The ionization energy is 8.96 eV for platinum (Pt), 9.75 eV for selenium (Se), 7.88 eV for cobalt (Co) and 5.43 eV for lutetium (Lu).